formula; symmetry; case; theory; remark; result; lab value
triclinic ReTe₂Cl₁₂; #2; +1.2% [001] uniaxial strain; r2SCAN+rVV10; -; "cell length a 6.442 Å; lattice parameter b 6.911 Å; c lattice constant 10.69 Å; density 3.563 g cm⁻³; average distance from each atom to its closest neighbor 2.345 Å; d_min(Re–first shell) 2.356 Å"; -
tetragonal TiAu₂; #139; -; revPBE+D3; -; "cell length a 3.388 Å; c lattice constant 8.474 Å"; a = 3.419, c = 8.514 Å (C11b)
orthorhombic PbO₂; #62; -; r2SCAN; -; "cell length a 8.101 Å; lattice parameter b 3.521 Å; c lattice constant 5.643 Å; density 9.871 g cm⁻³; average distance from each atom to its closest neighbor 2.216 Å; average distance between Pb and its 7 nearest neighbours 2.256 Å"; PbO2 (tetragonal, P42/mnm): density = 9.37 g/cm³
monoclinic Ba₂Zn₂Se₃S; #6; -; HSE06; -; "cell length a 7.190 Å; lattice parameter b 5.328 Å; c lattice constant 7.245 Å; density 4.039 g cm⁻³; average distance from each atom to its closest neighbor 2.622 Å"; -
diamond-cubic Ge; Fd-3m; -; revPBE; -; cell length a 5.801 Å; a = 5.65 Å (experimental reference value)
orthorhombic ZrTe₅; #63; Cl on the Te site (ClTe) (next to 4 Te and 2 Zr), 1 in every 30 substituted; r2SCAN+D3(BJ); -; "cell length a 3.975 Å; lattice parameter b 14.67 Å; c lattice constant 13.84 Å; average distance from the dopant site to its 6 nearest neighbors 3.131 Å; ΔV_atom/V_atom -0.422 %"; -
PbF2; Fm-3m; -; LAK; -; cell length a 5.983 Å; a = 5.927 Å (β, fluorite type)
trigonal LiRuF₆; #149; -; HSE06; -; "cell length a 4.953 Å; c lattice constant 4.656 Å; density 3.727 g cm⁻³; average distance from each atom to its closest neighbor 1.885 Å; d_min(Ru–first shell) 1.855 Å; maximum first-shell bond length around ruthenium 1.855 Å"; -
β-NbPt₃; -; -; optB86b-vdW; -; "cell length a 4.902 Å; lattice parameter b 5.573 Å; c lattice constant 9.344 Å; angle β between lattice vectors a and c 100.69 degrees"; b = 5.537 Å (on the paper's own axes)
triclinic Ag₈In₂Sn; #2; -; r2SCAN; -; "cell length a 4.230 Å; lattice parameter b 6.668 Å; c lattice constant 7.866 Å"; -
trigonal NbWCN; #156; at p = 12 GPa; r2SCAN; -; "cell length a 3.013 Å; c lattice constant 10.63 Å; density 12.03 g cm⁻³; average distance from each atom to its closest neighbor 2.154 Å; d_min(C–first shell) 2.079 Å; maximum first-shell bond length around carbon 2.276 Å"; -
orthorhombic TiS₃; #63; -; r2SCAN+D3(BJ); -; "cell length a 4.974 Å; lattice parameter b 17.68 Å; c lattice constant 3.400 Å; density 3.201 g cm⁻³; average distance from each atom to its closest neighbor 2.243 Å; d_min(S–first shell) 2.034 Å"; TiS3 (P21/m): density = 3.22 g/cm³ (pycnometry)
tetragonal BaS₃; #113; -; HSE06; -; "cell length a 6.900 Å; c lattice constant 4.206 Å; density 3.873 g cm⁻³; average distance from each atom to its closest neighbor 2.348 Å; d_min(S–first shell) 2.057 Å; maximum first-shell bond length around sulfur 2.057 Å"; a = 6.871, c = 4.168 Å (single crystal, X-ray diffraction), density = 3.94 g/cm³ (single crystal, X-ray density, X-ray diffraction)
monoclinic VTiNbS₆; #8; -0.75% [010] uniaxial strain; rev-vdW-DF2; -; "cell length a 17.05 Å; lattice parameter b 3.253 Å; c lattice constant 6.230 Å; density 3.875 g cm⁻³; average distance from each atom to its closest neighbor 2.409 Å; d_min(Ti–first shell) 2.406 Å"; -
Fe2P-type Pt₂Ge; -; -; r2SCAN+D4; -; "cell length a 6.707 Å; c lattice constant 3.543 Å"; a = 6.67, c = 3.52 Å (C22)
SrMg3SiN4; I41/a; -; SCAN; -; "cell length a 11.490 Å; c lattice constant 13.496 Å"; a = 11.495, c = 13.512 Å (293 K, diffraction)
triclinic Ba₆Al₄(B₆O₁₃)(B₆O₁₄)(BO₃)₂; #2; -; SCAN; -; "cell length a 7.012 Å; lattice parameter b 13.888 Å; c lattice constant 14.724 Å; lattice angle α 86.49 degrees; angle β between lattice vectors a and c 89.04 degrees; γ 83.45 degrees"; -
cubic Mo₆IrCu; #200; Li on the Cu site (LiCu), 1 in every 4 substituted; r2SCAN; -; "cell length a 4.930 Å; average distance from the dopant site to its 12 nearest neighbors 2.758 Å; ΔV_atom/V_atom 0.035 %"; -
trigonal HfTaSe₄; #164; -; r2SCAN+D3(BJ); -; "cell length a 3.621 Å; c lattice constant 12.43 Å; density 7.947 g cm⁻³; average distance from each atom to its closest neighbor 2.627 Å; d_min(Se–first shell) 2.616 Å; maximum first-shell bond length around selenium 2.637 Å"; -
cubic Ti₃Zn; #221; -; r2SCAN; -; "cell length a 4.002 Å; density 5.413 g cm⁻³; average distance from each atom to its closest neighbor 2.830 Å; average distance between Zn and its 12 nearest neighbours 2.830 Å"; -
rhombohedral SnInSbTe₄; #160; -; rev-vdW-DF2; -; "cell length a 4.361 Å; c lattice constant 40.57 Å; density 6.454 g cm⁻³; average distance from each atom to its closest neighbor 3.049 Å; average interlayer distance d 13.52 Å"; -
rhombohedral Cs₂Rb₂HgBi₂; #166; Sb on the Bi site (SbBi), with 25% antimony; HSE06; -; "cell length a 6.467 Å; c lattice constant 32.14 Å; average distance from the dopant site to its nearest neighbor 2.672 Å; ΔV_atom/V_atom -1.192 %"; -
trigonal RbCdInCl₆; #149; -; PBEsol; -; "cell length a 6.679 Å; c lattice constant 7.211 Å; density 3.132 g cm⁻³; average distance from each atom to its closest neighbor 2.621 Å"; -
orthorhombic YZn₄Ga₂; #65; -; r2SCAN; -; "cell length a 4.064 Å; lattice parameter b 14.42 Å; c lattice constant 4.031 Å; density 6.886 g cm⁻³; average distance from each atom to its closest neighbor 2.579 Å; minimum nearest-neighbour distance 2.428 Å"; -
rhombohedral LiLa₂FeO₆; #148; Pd on the Fe site (PdFe), 1 in every 4 substituted; r2SCAN; not the ground state; "cell length a 5.488 Å; c lattice constant 13.13 Å; average distance from the dopant site to its 6 nearest neighbors 1.958 Å; ΔV_atom/V_atom 1.808 %"; -
monoclinic ordered Ge₀.₅Si₀.₅O₂; #7; -; r2SCAN; -; "cell length a 5.104 Å; lattice parameter b 7.051 Å; c lattice constant 5.143 Å"; -
orthorhombic PF₃; #40; at p = 1.5 GPa; r2SCAN+D3(BJ); doubtful; "cell length a 7.526 Å; lattice parameter b 7.878 Å; c lattice constant 4.045 Å; volumetric strain -13.04 %"; -
monoclinic Sc₂AlN₃; #12; -; HSE06; -; "cell length a 10.22 Å; lattice parameter b 3.088 Å; c lattice constant 8.690 Å; density 4.250 g cm⁻³; average distance from each atom to its closest neighbor 2.109 Å; angle between the a and c axes of the conventional cell 115.1 degrees"; -
Zr₂PdNi₂; -; thin (100)-oriented layer, ca. 10 Å thick, in the ordered crystal's own setting; PBEsol; -; "cell length a 3.269 Å; lattice parameter b 6.895 Å; average distance from each atom to its closest neighbor 2.530 Å; thickness between the outermost atoms 8.805 Å"; -
Pd2Al; Pnma; -; rev-vdW-DF2; -; "cell length a 5.446 Å; lattice parameter b 4.074 Å; c lattice constant 7.824 Å"; -
tetragonal MnSn₂; #140; -; PBE; -; "cell length a 6.666 Å; c lattice constant 5.436 Å"; a = 6.66 Å (tI12)
orthorhombic Mo₃RuIrPt; #38; at p = 12 GPa; r2SCAN; -; "cell length a 8.848 Å; lattice parameter b 2.726 Å; c lattice constant 14.27 Å; density 14.98 g cm⁻³; average distance from each atom to its closest neighbor 2.697 Å; d_min(Pt–first shell) 2.718 Å"; -